DFT-LDA run on ZnCd2Cl6, 2D form finished: a-axis length = 6.325 angstrom, mean nearest-neighbour (NN) spacing = 2.463 angstrom, separation of the outermost nuclei along the surface normal = 2.797 angstrom, distance from chlorine to the closest atom in its first coordination shell = 2.428 angstrom, maximum first-shell bond length around chlorine = 2.584 angstrom
rev-vdW-DF2 run on GeBi2Sb2Te7 (space group P3m1), -1.6% (0001) biaxial strain finished: a-axis length = 4.278 angstrom, lattice parameter c = 24.24 angstrom, calculated density = 7.036 g/cm^3, mean nearest-neighbour (NN) spacing = 3.038 angstrom, distance from tellurium to the closest atom in its first coordination shell = 2.992 angstrom, maximum first-shell bond length around tellurium = 3.261 angstrom
GGA-PBEsol run on Al4P3As (space group R3m), Te substituting for P (site 4 of 6), 5.56% Te finished: a-axis length = 3.914 angstrom, lattice parameter c = 77.10 angstrom, average of the 4 shortest interatomic distances from the doping site = 2.682 angstrom, relative change in volume per atom = 1.187 %
r2SCAN meta-GGA run on PbAl5Ba5 (space group P-6m2), In_{Al} (3-fold site), 1/15 substitution (remark: doubtful: the k-mesh, or the interpolation on it, may be too coarse) finished: a-axis length = 6.122 angstrom, lattice parameter c = 11.20 angstrom
GGA-PBEsol run on magnesite (MgCO3) (space group R-3c), -0.5% (0001) biaxial strain finished: a-axis length = 4.625 angstrom, lattice parameter c = 14.95 angstrom, calculated density = 3.034 g/cm^3, mean nearest-neighbour (NN) spacing = 1.452 angstrom, distance from carbon to the closest atom in its first coordination shell = 1.292 angstrom, maximum first-shell bond length around carbon = 1.292 angstrom [measured: unstrained MgCO3 (magnesite, R-3c): a = 4.633, c = 15.016 Å (synthetic), density = 3 g/cm³]
GGA-PBEsol run on MnTe (space group P63/mmc), pressurized to 2 GPa finished: a-axis length = 3.925 angstrom, lattice parameter c = 6.131 angstrom, calculated density = 7.410 g/cm^3, mean nearest-neighbour (NN) spacing = 2.736 angstrom, distance from manganese to the closest atom in its first coordination shell = 2.736 angstrom, maximum first-shell bond length around manganese = 3.066 angstrom [measured: MnTe (NiAs type, P63/mmc) at ambient pressure: a = 4.12, c = 6.7 Å (composition may deviate from nominal); MnTe (hexagonal, P63/mmc) at ambient pressure: density = 6 g/cm³ (298 K)]
GGA-PBEsol run on GaP finished: a-axis length = 5.436 angstrom, calculated density = 4.164 g/cm^3, mean nearest-neighbour (NN) spacing = 2.354 angstrom, average distance between Ga and its 4 nearest neighbours = 2.354 angstrom [measured: a = 5.447 Å (cubic, 77 K), density = 4.138 g/cm³ (zinc blende)]
GGA-PBEsol run on inverse perovskite Sr3NSb, +2.4% (111) biaxial strain finished: a-axis length = 5.194 angstrom, calculated density = 4.727 g/cm^3, mean nearest-neighbour (NN) spacing = 2.804 angstrom, distance from nitrogen to the closest atom in its first coordination shell = 2.597 angstrom, maximum first-shell bond length around nitrogen = 2.597 angstrom, ε⊥ (normal to the (111) plane) = -1.083 % [measured: unstrained Sr3NSb (Pm-3m): a = 5.173 Å (Guinier powder XRD)]
GGA-PBEsol run on TaAlN2 (space group P3m1) finished: a-axis length = 3.115 angstrom, lattice parameter c = 5.604 angstrom, calculated density = 8.317 g/cm^3, mean nearest-neighbour (NN) spacing = 1.940 angstrom
r2SCAN meta-GGA run on La2Rh2Cd (space group P4/mbm) finished: a-axis length = 7.758 angstrom, lattice parameter c = 3.882 angstrom, calculated density = 8.472 g/cm^3, mean nearest-neighbour (NN) spacing = 2.905 angstrom
PBE+D3(BJ) run on ordered GaTe0.5Se0.5 (space group P3m1) finished: a-axis length = 3.938 angstrom, lattice parameter c = 32.43 angstrom
GGA-PBEsol run on ordered W0.5Mo0.5O2, 2D form finished: a-axis length = 2.803 angstrom, cell parameter along the b axis = 4.855 angstrom, separation of the outermost nuclei along the surface normal = 2.445 angstrom
GGA-PBEsol run on alpha-Ti (space group P63/mmc) finished: a-axis length = 2.902 angstrom, lattice parameter c = 4.586 angstrom, calculated density = 4.752 g/cm^3, mean nearest-neighbour (NN) spacing = 2.840 angstrom, distance from titanium to the closest atom in its first coordination shell = 2.840 angstrom, maximum first-shell bond length around titanium = 2.902 angstrom [measured: a = 2.95, c = 4.72 Å (α, hcp, phase stable below 880 C), density = 4.51 g/cm³ (α, hcp, 293 K)]
GGA-PBEsol run on RuWTa2 (space group P4/mmm) finished: a-axis length = 3.174 angstrom, lattice parameter c = 6.354 angstrom, calculated density = 16.78 g/cm^3, mean nearest-neighbour (NN) spacing = 2.748 angstrom
GGA-PBEsol run on AlN, -0.5% (0001) biaxial strain finished: a-axis length = 3.099 angstrom, lattice parameter c = 5.003 angstrom, calculated density = 3.271 g/cm^3, mean nearest-neighbour (NN) spacing = 1.887 angstrom, distance from nitrogen to the closest atom in its first coordination shell = 1.887 angstrom, maximum first-shell bond length around nitrogen = 1.903 angstrom [measured: unstrained AlN (hexagonal, P63mc): density = 3.26 g/cm³ (theoretical); unstrained AlN (wurtzite, P63mc): a = 3.11, c = 4.98 Å (300 K)]
r2SCAN meta-GGA run on tetragonal LaC2, +2.4% (001) biaxial strain finished: a-axis length = 4.049 angstrom, lattice parameter c = 6.552 angstrom, calculated density = 5.037 g/cm^3, mean nearest-neighbour (NN) spacing = 1.735 angstrom, distance from carbon to the closest atom in its first coordination shell = 1.287 angstrom, maximum first-shell bond length around carbon = 1.287 angstrom [measured: unstrained LaC2 (CaC2 type, I4/mmm): density = 5.29 g/cm³; unstrained LaC2 (I4/mmm): a = 3.939, c = 6.579 Å]
r2SCAN meta-GGA run on scheelite-type TcKO4 finished: a-axis length = 5.648 angstrom, lattice parameter c = 12.58 angstrom, calculated density = 3.327 g/cm^3, mean nearest-neighbour (NN) spacing = 1.889 angstrom [measured: a = 5.654 Å (scheelite, X-ray diffraction)]
GGA-PBEsol run on D022 Al3Ta finished: a-axis length = 3.831 angstrom, lattice parameter c = 8.502 angstrom, calculated density = 6.971 g/cm^3, mean nearest-neighbour (NN) spacing = 2.709 angstrom, average distance between Ta and its 12 nearest neighbours = 2.810 angstrom [measured: a = 5.433 Å (D0_22 type, larger face-centred cell), density = 7.02 g/cm³ (given as specific gravity)]
GGA-PBEsol run on nitratine (NaNO3) (space group R-3c) finished: a-axis length = 5.113 angstrom, lattice parameter c = 16.44 angstrom, calculated density = 2.275 g/cm^3, mean nearest-neighbour (NN) spacing = 1.488 angstrom [measured: a = 5.07, c = 16.822 Å, density = 2.29 g/cm³ (nitratite, specific gravity)]
GGA-PBEsol run on NiSc (space group Pm-3m) finished: a-axis length = 3.123 angstrom, calculated density = 5.649 g/cm^3, mean nearest-neighbour (NN) spacing = 2.705 angstrom, average distance between Ni and its 8 nearest neighbours = 2.705 angstrom [measured: a = 3.171 Å (CsCl type)]
GGA-PBEsol run on hexagonal TaB2, pressurized to 4 GPa finished: a-axis length = 3.074 angstrom, lattice parameter c = 3.270 angstrom, calculated density = 12.57 g/cm^3, mean nearest-neighbour (NN) spacing = 1.987 angstrom, distance from tantalum to the closest atom in its first coordination shell = 2.413 angstrom, maximum first-shell bond length around tantalum = 2.413 angstrom [measured: TaB2 (P6/mmm) at ambient pressure: density = 12.58 g/cm³; TaB2 (hexagonal, P6/mmm) at ambient pressure: a = 3.088, c = 3.226 Å]
GGA-PBE run on zircon-type ZrSiO4 finished: a-axis length = 6.677 angstrom, lattice parameter c = 6.030 angstrom [measured: a = 6.604, c = 5.979 Å (zircon, powder, synthetic, undoped, X-ray diffraction)]
GGA-PBEsol run on half-Heusler NiHfSi finished: a-axis length = 5.720 angstrom, calculated density = 9.413 g/cm^3, mean nearest-neighbour (NN) spacing = 2.477 angstrom
GGA-PBE run on HfSiC2 (space group R3m), biaxially strained by +2.25% in the ordered crystal's own (0001) plane finished: a-axis length = 3.384 angstrom, lattice parameter c = 16.64 angstrom
GGA-PBEsol run on antifluorite Li2S, pressurized to 1.5 GPa finished: a-axis length = 5.593 angstrom, calculated density = 1.744 g/cm^3, mean nearest-neighbour (NN) spacing = 2.422 angstrom, distance from sulfur to the closest atom in its first coordination shell = 2.422 angstrom, maximum first-shell bond length around sulfur = 2.422 angstrom, volume change = -3.280 % [measured: Li2S (Fm-3m) at ambient pressure: density = 1.66 g/cm³ (given as specific gravity); Li2S (fluorite, Fm-3m) at ambient pressure: a = 5.71 Å (X-ray diffraction)]
PBE+U run on Zn2CoK2O4 (space group C2/c) finished: a-axis length = 14.98 angstrom, cell parameter along the b axis = 6.484 angstrom, lattice parameter c = 5.815 angstrom, lattice angle β of the conventional cell = 103.5 °
GGA-PBEsol run on alpha-quartz SiO2 (space group P3121), +2.4% biaxial strain in the (0001) plane finished: a-axis length = 5.078 angstrom, lattice parameter c = 5.435 angstrom, calculated density = 2.466 g/cm^3, mean nearest-neighbour (NN) spacing = 1.622 angstrom, distance from silicon to the closest atom in its first coordination shell = 1.622 angstrom, maximum first-shell bond length around silicon = 1.624 angstrom [measured: unstrained SiO2 (low quartz (α quartz), P3121): a = 4.913, c = 5.405 Å; unstrained SiO2 (α-quartz (low quartz), P3121): density = 2.65 g/cm³]
GGA-PBEsol run on NbTa5C6 (space group Pmmm), -0.75% (001) biaxial strain finished: a-axis length = 3.116 angstrom, cell parameter along the b axis = 4.410 angstrom, lattice parameter c = 9.462 angstrom, calculated density = 13.66 g/cm^3, mean nearest-neighbour (NN) spacing = 2.205 angstrom, distance from tantalum to the closest atom in its first coordination shell = 2.205 angstrom
PBE+U run on CoMg3Sr4F16 (space group Cm) finished: a-axis length = 18.64 angstrom, cell parameter along the b axis = 3.993 angstrom, lattice parameter c = 11.43 angstrom, lattice angle β of the conventional cell = 127.7 °
r2SCAN meta-GGA run on rhombohedral TiBaO3, +1% (0001) biaxial strain finished: a-axis length = 5.734 angstrom, lattice parameter c = 6.963 angstrom, calculated density = 5.858 g/cm^3, mean nearest-neighbour (NN) spacing = 2.064 angstrom, distance from oxygen to the closest atom in its first coordination shell = 1.884 angstrom, maximum first-shell bond length around oxygen = 1.884 angstrom [measured: unstrained TiBaO3 (P4mm): density = 5800 kg/m³ (literature input to plate model); unstrained TiBaO3 (R3m): a = 5.657, c = 6.957 Å (diffraction)]
r2SCAN meta-GGA run on D022 VAl3 (space group I4/mmm), +1% biaxial strain in the (001) plane finished: a-axis length = 3.782 angstrom, lattice parameter c = 8.210 angstrom, calculated density = 3.731 g/cm^3, mean nearest-neighbour (NN) spacing = 2.674 angstrom, distance from vanadium to the closest atom in its first coordination shell = 2.674 angstrom, maximum first-shell bond length around vanadium = 2.791 angstrom [measured: unstrained VAl3 (D0_22, I4/mmm): a = 3.78, c = 8.33 Å]
GGA-PBEsol run on CuY2NaS4 (space group Cmcm), under uniaxial strain of -0.75% in the [001] direction finished: a-axis length = 3.857 angstrom, cell parameter along the b axis = 12.93 angstrom, lattice parameter c = 13.37 angstrom, calculated density = 3.912 g/cm^3, mean nearest-neighbour (NN) spacing = 2.528 angstrom, distance from yttrium to the closest atom in its first coordination shell = 2.681 angstrom